Experimentally, CoSr2TeO6 (P21/c) has a Néel temperature of 15 K (on a powder). At the HSE06 fit to orders, Monte Carlo level, double perovskite CoSr₂TeO₆ (transition: Néel) shows a Néel point from a fit to magnetic orders with the HSE06 hybrid functional of 15 K.